Calculated properties

| formula | space group | case | theory | remark | result | experiment |
|---|---|---|---|---|---|---|
| Sr2K2AsPO8 | Amm2 | on the lattice of Sr2Ag2AsPO8 | DFT (PBEsol) | - | calculated smallest direct gap 4.217 eV | - |
| CuC4N10H10Cl2 | #2 | - | r²SCAN+rVV10 | - | elastic constant (C11) 35.7 GPa; elastic constant (C12) 13.1 GPa; elastic constant (C13) 13.2 GPa; elastic constant (C22) 36.7 GPa; elastic constant (C23) 13.0 GPa; elastic constant (C33) 43.8 GPa | - |
| Ta2RuAl3 | R-3m | - | HSE06 hybrid DFT | - | volume 15.2 Å³ per atom | - |
| CuGaCr4Se8 | F-43m | - | r2SCAN meta-GGA | - | volume 20.6 Å³ per atom | - |
| KYO2 | #194 | - | r2SCAN meta-GGA | - | electron density of states mass 1.7 m_e; effective density of conduction states at 300 K 5.6e+19 per cm³; distance to the next conduction band 0.46 eV; hole mass 3.5 m_e; hole density of states mass 12 m_e; effective density of valence states at 300 K 1e+21 per cm³ | - |
| CrCoSi | Pnma | - | r2SCAN meta-GGA | - | bulk over shear modulus 1.35; longitudinal sound speed 7.22 km/s; transverse sound speed 4.41 km/s; mean sound speed 4.87 km/s; Debye temperature 634 K; minimum lattice thermal conductivity 1.7 W/(m K) | - |
| pentastrontium chloride tris(phosphate) | #176 | temperature: 300 K | r2SCAN meta-GGA | - | lattice thermal conductivity (a) 1.2 W/(m K); lattice thermal conductivity (b) 1.2 W/(m K) | - |
| Li2BaAsH | #63 | - | r²SCAN + SOC | - | valence spin splitting 0.00 meV; valence spin splitting coefficient α 0.00 eV Å; conduction spin splitting 0.00 meV; conduction spin splitting coefficient α 0.00 eV Å | - |
| CuMg2WO6 | #14 | - | r²SCAN+U | - | sizes of spin moments (with spin-orbit coupling, Cu) 0.68 μB | - |
| CsRbCeBr6 | #163 | - | r²SCAN+rVV10 | - | energy above hull 76 meV/atom; cohesive energy 3.53 eV/atom; density 3.55 g/cm³ | - |
| copper trifluoride | #12 | -2.4% isotropic strain within the (001) plane | PET-OMat-S+D3(BJ) (machine-learned potential) | - | energy relative to the unstrained cell 5.884 meV/atom; mean in-plane stress, positive in tension -3.159 GPa | - |
| Nb4MoS8 | #194 | - | HSE06 hybrid DFT | - | calculated band gap 0.00 eV | - |
| Y2RhAgAl4 | Amm2 | - | PET-OMAD-S (machine-learned potential) | - | bulk modulus 88 GPa | - |
| V3WN4 | #187 | - | r2SCAN meta-GGA | - | density 9.12 g/cm³; energy above competing phases 16 meV/atom; cohesive energy 6.26 eV/atom; states at Fermi level 0.31 per eV per atom | - |
| YMnC | P42/nnm | (103) surface | r2SCAN meta-GGA | - | surface energy 1.69 J/m² | - |
| TaMnFeGa | #216 | - | r2SCAN meta-GGA | - | plasma frequency 3.10 eV; rms Fermi velocity 4.29 ×10⁵ m/s; resistivity times mean free path 23.9 ×10⁻¹⁶ Ω m²; spin polarisation of current 85 % | - |
| Cu2HfP2 | #164 | - | PET-MAD-S 1.6 (machine-learned potential) | - | lowest optical phonon at the zone centre (negative if imaginary) 104.7 cm⁻¹ | - |
| K2ZrTeO6 | #225 | - | r2SCAN meta-GGA | - | shear modulus 115 GPa; Young's modulus 281 GPa; Poisson ratio 0.22; density 5.02 g/cm³; hydrostatic bulk modulus 169 GPa; universal anisotropy index 0.25 | - |
| Ca2ZnN2 | #139 | N_i, under the most favorable growth conditions for the defect | r²SCAN with HSE06 band edges | - | formation energy with Fermi level in mid gap 2.86 eV | - |
| Ba3Sr3As4P2 | #189 | - | r²SCAN+rVV10 and r²SCAN | - | electron Frohlich coupling 0.749; electron polaron binding 18 meV; electron polaron mass 0.25 m_e; hole Frohlich coupling 1.22; hole polaron binding 29 meV; hole polaron mass 1.0 m_e | - |
| BeZnS2 | P3m1 | -3% uniaxial strain along [1-100], other dimensions held | WC | - | energy relative to the unstrained cell 7.513 meV/atom; uniaxial stress, positive in tension -4.529 GPa | - |
| NaEu2Te3 | #15 | - | r²SCAN+rVV10 | - | states at the Fermi level 1.02 per eV per atom | - |
| GeSi5C2 | P3m1 | - | MACE-MPA-0 (machine-learned potential) | - | lowest optical phonon at the zone centre (negative if imaginary) 79.01 cm⁻¹ | - |
| Sr2PO3N | #62 | N_O, Wyckoff 8d, x = 0.23, y = 0.53, z = 0.33, optimal growth conditions for forming this defect | r²SCAN with HSE06 band edges | - | formation energy with Fermi level at valence band top (charge -1) 2.78 eV | - |
| melt-quenched amorphous Al36.2Hf3.1O60.6 | - | - | r²SCAN+rVV10 | a learned potential made the glass | density 3.904 g/cm³; Young's modulus 161.762 GPa; mean coordination of the cations 4.791; mean bond length 1.847 Å; formation energy -3.265 eV/atom | - |
| SrAuSb | #187 | - | r2SCAN meta-GGA | - | volume 28.7 Å³ per atom | SrAuSb (P63/mmc): volume = 27.40 Å³/atom (diffraction) |
| SrO3 | Aea2 | - | rev-vdW-DF2 | - | net moment 0.00 μB per atom | - |
| BaLa5Ga3 | #75 | - | r2SCAN meta-GGA | the magnetic order is undecided | net moment 0.13 μB per atom | - |
| titanium trisulfide (001)/calcium peroxide (001) | - | - | r²SCAN+rVV10 with HSE06 band edges | - | valence offset (film less substrate) 0.85 eV; conduction offset (film less substrate) -3.18 eV | - |
| Ni12SiAs3 | P4/mmm | - | r2SCAN meta-GGA | - | states at the Fermi level per eV per atom of its element (Ni 3d) 0.79; states at the Fermi level per eV per atom of its element (Si 3p) 0.19; states at the Fermi level per eV per atom of its element (As 4s) 0.039; states at the Fermi level per eV per atom of its element (As 4p) 0.54 | - |
| Sr4Ag3Ga | #25 | - | r2SCAN meta-GGA | - | electrons per atom (filled shells, Ag 4d) 9.9; band centre from the Fermi level (filled shells, Ag 4d) -5.05 eV; electrons per atom (filled shells, Ga 4s) 1.7; band centre from the Fermi level (filled shells, Ga 4s) -5.87 eV; electrons per atom (filled shells, Ga 4p) 3.1; band centre from the Fermi level (filled shells, Ga 4p) -1.30 eV | - |
| Ag3RhCo6 | #156 | - | r2SCAN meta-GGA | doubtful: it includes the strain energy of another functional's geometry | energy of formation 0.27 eV per atom | - |